* tetragonal CaLa2Sn9 (P4/mmm): DFT (r2SCAN) reflectance (450 nm) 69 %, reflectance (550 nm) 74 %, reflectance (633 nm) 77 %, reflectance (650 nm) 77 %
* monoclinic InS3Si (C2/m), interstitial H: r2SCAN+rVV10 with HSE06 band edges (remark: further charges may be stable) transition level above valence band (+1/-1) 1.44 eV, transition level below conduction band (+1/-1) 0.85 eV
* tetragonal LiO (P4_2/mnm): r2SCAN+D3(BJ)-ATM computed smallest direct gap 4.263 eV [measured: LiO (P63/mmc): optical gap = 3.0 eV (powder, 295 K, UV/Vis diffuse reflectance)]
* Ti6Ni16Ge7 (Fm-3m): DFT (r2SCAN) nearest neighbours (Ni–Ge) 2.30 Å, nearest neighbours (Ti–Ni) 2.67 Å
* TiMnPt2Ga2 (P-3m1): DFT (r2SCAN) bulk modulus 157 GPa
* monoclinic Bi2Na3Se6Tm (C2/m): r2SCAN+rVV10 shifted to the HSE06 gap refractive index at 589 nm (perpendicular to the ab plane) 2.97, refractive index at 589 nm (along a) 3.36, refractive index at 589 nm (along b) 3.36
* Zn2CdGe3As6 (C2): r2SCAN+SOC (remark: doubtful: it includes the strain energy of another functional's geometry) energy of formation -0.16 eV per atom
* monoclinic B4FeMn3 (Pm): DFT (r2SCAN) net moment 1.03 μB per atom
* orthorhombic N4Ti6Zn (Cmcm): r2SCAN with the coupling to phonons Sommerfeld coefficient γ in r2SCAN 18.26 mJ/(mol K²)
* tetragonal I2K2NaORb (I4mm): DFT-LDA mean electron mass 0.31 electron masses
* cubic CuRu7 (Fm-3m): DFT (PBEsol) volume 13.2 Å³ per atom
* orthorhombic IrSiTb(100) surface (Pnma), outermost layer half a layer of Tb, subsurface Ir, Si, Si, Ir, 2 Tb and Ir: DFT (r2SCAN) work function 2.42 eV
* Rb2PoTe3O12 (R-3m): hybrid DFT (HSE06) computed least direct gap 3.23 eV, computed band gap with spin-orbit coupling 3.02 eV, computed least direct gap with spin-orbit coupling 3.13 eV
* CaZnGa (C2/m): DFT (r2SCAN) interband ε2 (3 eV) 11, interband ε2 (5 eV) 4.9
* CuInZrTe3 (Cmcm): r2SCAN+rVV10 colour CIELAB (L*) 75, colour CIELAB (a*) 0.00, colour CIELAB (b*) 4, colour CIELAB (C*) 4
* rhombohedral O8Ru2Sr (R-3): DFT (r2SCAN) mean phonon frequency 336 cm-1, Debye temperature of the mean phonon frequency 645 K, widest phonon gap 441 cm-1, zero point energy 62.5 meV/atom, isochoric specific heat at 298 K 0.510 J/(g K)